Band gap: calculated and measured

chalcopyrite ZnSiP2: calculated: GW (G0W0@r²SCAN) 2.12 eV; r2SCAN meta-GGA 1.56 eV; DFT-LDA 1.19 eV; HSE06 hybrid DFT 2.00 eV; GGA-PBE 1.36 eV; mBJ 2.05 eV; GGA-PBEsol 1.17 eV; GW (G0W0@HSE06) 2.16 eV | lab: 2.07 eV (chalcopyrite, pseudodirect); 2.2 eV (approximate value); 2.05 eV (chalcopyrite, single crystal, 298 K, approximate value); 2.1 eV (chalcopyrite)
Pb4(BO3)2(SO4) (P21/c): calculated: LAK 3.44 eV; r2SCAN meta-GGA 3.49 eV; DFT-LDA 2.93 eV; GGA-PBE 3.01 eV; HSE06 hybrid DFT 4.21 eV; RPBE 3.18 eV; GGA-PBEsol 2.96 eV; PBE0 4.94 eV | lab: 4.03 eV (monoclinic)
χ-phase Hf5Re24: calculated: r2SCAN meta-GGA 0.00 eV | lab: 0 eV (α-Mn type (χ phase), a metal, no gap)
A15 Mo3Si: calculated: BLYP 0.00 eV; GGA-PBE 0.00 eV; mBEEF 0.00 eV; TPSS 0.00 eV; r²SCAN+SOC 0.00 eV; DFT-LDA 0.00 eV; PW91 0.00 eV; rVV10 0.00 eV | lab: 0 eV (a metal, no gap)
HfSe3 (P21/m): calculated: HSEsol 0.68 eV; rev-vdW-DF2 0.00 eV; G0W0 with spin-orbit coupling 1.09 eV; HSE06 hybrid DFT 0.95 eV; r2SCAN meta-GGA 0.58 eV; GW (G0W0@r²SCAN) 1.21 eV; HISS 1.30 eV; r²SCAN+D4 0.61 eV | lab: 1.02 eV (optical gap, ZrSe3 type, diffuse reflectance spectroscopy)
alpha-ThSi2-type LaGe2: calculated: GGA-PBEsol 0.00 eV; HSE06 hybrid DFT 0.00 eV; AM05 0.00 eV; r²SCAN+rVV10 0.00 eV; r2SCAN meta-GGA 0.00 eV; DFT-LDA 0.00 eV; LDA+SOC 0.00 eV; GGA-PBE 0.00 eV | lab: 0 eV (ThSi2 type (tI12), a metal, no gap)
Pd2Sn (Pnma): calculated: GGA-PBEsol 0.00 eV; GGA-PBE 0.00 eV; WC 0.00 eV; mBEEF 0.00 eV; BLYP 0.00 eV; r²SCAN-L 0.00 eV; HSE06 hybrid DFT 0.00 eV; r2SCAN meta-GGA 0.00 eV | lab: 0 eV (C37, a metal, no gap)
perite (PbBiO2Cl): calculated: GGA-PBEsol 1.95 eV; evGW0, on the r²SCAN structure 3.62 eV; GW (G0W0@r²SCAN) 3.49 eV; HSE06 hybrid DFT 3.08 eV; PBE0 3.83 eV; DFT-LDA 1.84 eV; vdW-DF3-opt2 2.03 eV; MS2 2.10 eV | lab: 2.45 eV (optical gap, at an unstated temperature, by diffuse reflectance, on a powder)
LaAl (Cmcm): calculated: GGA-PBE 0.00 eV; HSE12s 0.00 eV; r²SCAN+rVV10 0.00 eV; vdW-DF3-opt1 0.00 eV; r2SCAN meta-GGA 0.00 eV; HSE06 hybrid DFT 0.00 eV; DFT-LDA 0.00 eV; GGA-PBEsol 0.00 eV | lab: 0 eV (a metal, no gap)
Fe2AlB2 MAB phase: calculated: r2SCAN meta-GGA 0.00 eV; rMS-RPBEl 0.00 eV; GGA-PBEsol 0.00 eV; DFT-LDA 0.00 eV; r²SCAN+rVV10 0.00 eV; HSE06 hybrid DFT 0.00 eV; MS2 0.00 eV; GGA-PBE 0.00 eV | lab: 0 eV (metallic, no gap)
Fe2B (I4/mcm): calculated: r2SCAN meta-GGA 0.00 eV; GGA-PBE 0.00 eV; DFT-LDA 0.00 eV; LAK 0.00 eV; PBEsol+DMFT 0.00 eV; v2-sregTM 0.00 eV; GGA-PBEsol 0.00 eV; TM 0.00 eV | lab: 0 eV (a metal, no gap)
KP15 (P-1): calculated: r²SCAN+rVV10 1.47 eV; HSE06 hybrid DFT 1.99 eV | lab: 1.8 eV (single crystal, photoluminescence band peak)
NiTa3S6 (P6322): calculated: HSE06 hybrid DFT 0.00 eV; r²SCAN+rVV10 0.00 eV; r2SCAN meta-GGA 0.00 eV; r²SCANh 0.00 eV | lab: 0 eV (metallic, no gap)
D8m Cr5Si3: calculated: r2SCAN meta-GGA 0.00 eV; GGA-PBEsol 0.00 eV; GGA-PBE 0.00 eV | lab: 0 eV (metallic, no gap)
pyrochlore Hg2Ta2O7: calculated: r²SCANh 1.89 eV; G0W0@r²SCAN 2.06 eV; HSE06 hybrid DFT 2.10 eV; r2SCAN meta-GGA 1.07 eV; GGA-PBE 0.69 eV; r²SCAN+rVV10 1.07 eV; SCAN 0.93 eV; PW91+U 0.53 eV | lab: 1.8 eV (n-type electrode)
spinel ZnFe2O4 (Fd-3m): calculated: TASK, on the r²SCAN+U structure 1.69 eV; GW (G0W0@r²SCAN) 2.38 eV; RPBE 0.54 eV; CAM-B3LYP, on the r²SCAN+U structure 5.93 eV; GGA-PBE 0.37 eV; HSE06 hybrid DFT 2.42 eV; r²SCANh, on the r²SCAN+U structure 2.29 eV; r2SCAN meta-GGA 1.31 eV | lab: 1.92 eV (spinel); 1.9 eV (spinel)